1. ZrTiGeS6 [No. 156]: rVV10 (remark: without LO-TO splitting) highest-frequency Γ mode without LO–TO splitting 364 cm⁻¹
2. RbAgO2 [C2/c]: r2SCAN+D3(BJ) (remark: without LO-TO splitting) highest-frequency Γ mode without LO–TO splitting 598 cm⁻¹
3. Ge3N4 [I-43d]: r2SCAN (remark: without LO-TO splitting) highest-frequency Γ mode without LO–TO splitting 854 cm⁻¹; vs experiment: Ge3N4 (Fd-3m): highest zone-centre phonon 854 cm⁻¹ (polycrystal, Raman)
4. LaBiAl2O6 [No. 44], +1.5% [100] uniaxial strain: SevenNet-0 (machine-learned potential) (remark: without LO-TO splitting) highest-frequency Γ mode without LO–TO splitting 716 cm⁻¹
5. In2Al3GaAs4P2 [Cm], at 3 GPa: HSE06 (remark: without LO-TO splitting) highest-frequency Γ mode without LO–TO splitting 410 cm⁻¹
6. Rb4Re2O9 [No. 4]: r2SCAN0 (remark: without LO-TO splitting) highest-frequency Γ mode without LO–TO splitting 979 cm⁻¹
7. CaScCu2Pb2 [No. 164], under biaxial strain of +0.5% in the (0001) plane: HSE06 (remark: without LO-TO splitting) highest-frequency Γ mode without LO–TO splitting 211 cm⁻¹
8. AgCdSbO4 [No. 82]: r2SCAN (remark: without LO-TO splitting) highest-frequency Γ mode without LO–TO splitting 720 cm⁻¹
9. Ti3VSi2 [No. 65]: PBEsol (remark: without LO-TO splitting) highest-frequency Γ mode without LO–TO splitting 385 cm⁻¹
10. K3VS4 [No. 62]: r2SCAN+rVV10 (remark: without LO-TO splitting) highest-frequency Γ mode without LO–TO splitting 510 cm⁻¹
11. Mg5NiO6 [No. 12]: r2SCAN+U (remark: without LO-TO splitting) highest-frequency Γ mode without LO–TO splitting 579 cm⁻¹
12. KNa2P [No. 59], under biaxial strain of +0.75% in the (001) plane: PET-OMAD-S (machine-learned potential) (remark: without LO-TO splitting) highest-frequency Γ mode without LO–TO splitting 227 cm⁻¹
13. MgCd2HgSe4 [No. 25]: PBEsol (remark: without LO-TO splitting) highest-frequency Γ mode without LO–TO splitting 280 cm⁻¹
14. HfAg2In [No. 10]: r2SCAN (remark: doubtful; without LO-TO splitting) highest-frequency Γ mode without LO–TO splitting 174 cm⁻¹
15. Si3C [No. 164], +2% [11-20] uniaxial strain: r2SCAN (remark: without LO-TO splitting) highest-frequency Γ mode without LO–TO splitting 741 cm⁻¹
16. Cd3Hg4SSe6 [No. 8]: PET-MAD-S 1.6 (machine-learned potential) (remark: without LO-TO splitting) highest-frequency Γ mode without LO–TO splitting 258 cm⁻¹